Calculated properties

According to SevenNet-l3i5 (machine-learned potential), BaCdPt2In (F222) has a V/N of 25 A^3/atom.
According to HSE06, zinc-blende ZnSe (F-43m) (temperature: 300) has a BTE-predicted c-direction phonon thermal conductivity κph at 300 K in HSE06 of 19.20 W m-1 K-1. Experiment gives it a thermal conductivity of 19 W/(m K) (300 K).